Simulation summary

r²SCAN predicts that Hf2Al in I4/mcm (on the lattice of Hf2Si) has a lowest optical phonon frequency at Γ (imaginary shown as negative) of 90.99 cm^-1.

r²SCAN predicts that Cr3Si in Pm-3n (-3.6% biaxial strain in the (001) plane) has a lowest optical phonon frequency at Γ (imaginary shown as negative) of 226.4 cm^-1.

MACE-MPA-0 (machine-learned potential) gives Na2ThSb2 in P-3m1 a lowest optical phonon frequency at Γ (imaginary shown as negative) of 86.14 cm^-1.

PBEsol gives NbNi5 in Cmmm a lowest optical phonon frequency at Γ (imaginary shown as negative) of 163.3 cm^-1.

PBEsol predicts that V3NbC2N2 in Pmm2 has a lowest optical phonon frequency at Γ (imaginary shown as negative) of 146.0 cm^-1.

r²SCAN gives PbZn4SSe4 in R3m (on the lattice of CdZn4SSe4) a lowest optical phonon frequency at Γ (imaginary shown as negative) of -30.33 cm^-1.

r²SCAN gives CdInAlTe4 in I-4 a lowest optical phonon frequency at Γ (imaginary shown as negative) of 50.02 cm^-1.

PET-OMat-S (machine-learned potential) gives Sc2ZnAl3 in R-3m (+0.75% biaxial strain in the (0001) plane) a lowest optical phonon frequency at Γ (imaginary shown as negative) of 110.9 cm^-1.

LDA gives Sc2SbTe in P4/mmm a lowest optical phonon frequency at Γ (imaginary shown as negative) of 57.23 cm^-1.

MACE-MPA-0 (machine-learned potential) predicts that ZrWMo2 in Fm-3m has a lowest optical phonon frequency at Γ (imaginary shown as negative) of 154.0 cm^-1.

r²SCAN gives Na2PdH6 in Fm-3m a lowest optical phonon frequency at Γ (imaginary shown as negative) of 141.7 cm^-1, a mean electronic dielectric constant ε_∞ of 3.302, a static refractive index n(0) averaged over directions of 1.817 and a linear birefringence (e-ray index minus o-ray index) of 0.000.

PET-OMAD-S+D3(BJ) (machine-learned potential) predicts that Li2TiI6 in R-3 has a lowest optical phonon frequency at Γ (imaginary shown as negative) of 53.42 cm^-1.

HSE06 gives Cu2InGaS4 in I-4 (+0.75% uniaxial strain along [110]) a lowest optical phonon frequency at Γ (imaginary shown as negative) of 73.99 cm^-1.

PBEsol predicts that Al5P4Sb in Cm has a lowest optical phonon frequency at Γ (imaginary shown as negative) of 66.46 cm^-1.

EAM (force field) predicts that Ta3Ni in Pm-3n has a lowest optical phonon frequency at Γ (imaginary shown as negative) of 39.00 cm^-1.

PBEsol gives Na2CdGeTe2Se2 in C2 a lowest optical phonon frequency at Γ (imaginary shown as negative) of 48.56 cm^-1.

PBEsol gives Pd7Cd in Fm-3m a lowest optical phonon frequency at Γ (imaginary shown as negative) of 97.36 cm^-1.

HSE06 predicts that YNbP2 in R-3m has a lowest optical phonon frequency at Γ (imaginary shown as negative) of 134.9 cm^-1.

HSE06 predicts that Ta5NbC4 in P4/m (at 6 GPa) has a lowest optical phonon frequency at Γ (imaginary shown as negative) of 85.91 cm^-1.

r²SCAN gives Na2TlNbO4 in I-42m (-1% biaxial strain in the (001) plane) a lowest optical phonon frequency at Γ (imaginary shown as negative) of 18.85 cm^-1, a mean electronic dielectric constant ε_∞ of 3.629, a static refractive index n(0) averaged over directions of 1.905 and a linear birefringence (e-ray index minus o-ray index) of -0.038.

r²SCAN gives Ga5AlPSb5 in P3m1 a lowest optical phonon frequency at Γ (imaginary shown as negative) of 31.09 cm^-1, an average κ_L at 300 K of 17.25 W/(m·K), a κ_L (⊥ c, 300 K) of 19.37 W/(m·K) and an average lattice thermal conductivity of the isotopically pure crystal at 300 K of 17.58 W/(m·K).

PET-OMAD-S (machine-learned potential) predicts that Sc2PBi in P63/mmc has a lowest optical phonon frequency at Γ (imaginary shown as negative) of 53.39 cm^-1.

r²SCAN gives K2AlF6 in P-3m1 a lowest optical phonon frequency at Γ (imaginary shown as negative) of 40.99 cm^-1.

r²SCAN gives BeZn3Te4 in I-42m (+2% biaxial strain in the (001) plane, other dimensions held) a lowest optical phonon frequency at Γ (imaginary shown as negative) of 65.90 cm^-1, a mean electronic dielectric constant ε_∞ of 7.627, a static refractive index n(0) averaged over directions of 2.762 and a linear birefringence (e-ray index minus o-ray index) of -0.031.

PET-MAD-S 1.6 (machine-learned potential) gives Ti3Ta3Al2C4 in P-3m1 a lowest optical phonon frequency at Γ (imaginary shown as negative) of 66.16 cm^-1.

r²SCAN predicts that BaPdSiGe2 in I4mm (+3% biaxial strain in the (100) plane, other dimensions held) has a lowest optical phonon frequency at Γ (imaginary shown as negative) of 90.34 cm^-1.

rVV10 predicts that 3R-WSe2 has a lowest optical phonon frequency at Γ (imaginary shown as negative) of 164.0 cm^-1, an average κ_L at 300 K of 30.68 W/(m·K), a κ_L (⊥ c, 300 K) of 44.63 W/(m·K), a κ_L along the c axis at 300 K of 2.781 W/(m·K) and an average lattice thermal conductivity of the isotopically pure crystal at 300 K of 32.70 W/(m·K). When WSe2 (P63/mmc) is measured, the thermal conductivity is 40 W/(m K) (in the basal plane, 295 K, time-domain thermoreflectance) and the thermal conductivity is 2.45 W/(m K) (along c, 295 K, time-domain thermoreflectance). When WSe2 (phase not stated) is measured, the thermal conductivity is 40 W/(m K) (in the basal plane, 298 K, two-dimensional sample).

SevenNet-l3i5 (machine-learned potential) predicts that Hf2Ti3Rh in R-3m has a lowest optical phonon frequency at Γ (imaginary shown as negative) of 64.54 cm^-1.

PBEsol predicts that Ru2Ni2Cu3 in R3m has a lowest optical phonon frequency at Γ (imaginary shown as negative) of 53.63 cm^-1.

PBEsol gives Mo3Pb in Pm-3n a lowest optical phonon frequency at Γ (imaginary shown as negative) of 72.84 cm^-1.

r²SCAN predicts that Rb2AgRhH6 in P-3m1 (-3% biaxial strain in the (0001) plane) has a lowest optical phonon frequency at Γ (imaginary shown as negative) of 27.81 cm^-1, a mean electronic dielectric constant ε_∞ of 3.532, a static refractive index n(0) averaged over directions of 1.879 and a linear birefringence (e-ray index minus o-ray index) of 0.393.

r²SCAN gives hexagonal InFeO3 in P63/mmc (at 3 GPa) (remark: not the ground state) a lowest optical phonon frequency at Γ (imaginary shown as negative) of 79.26 cm^-1.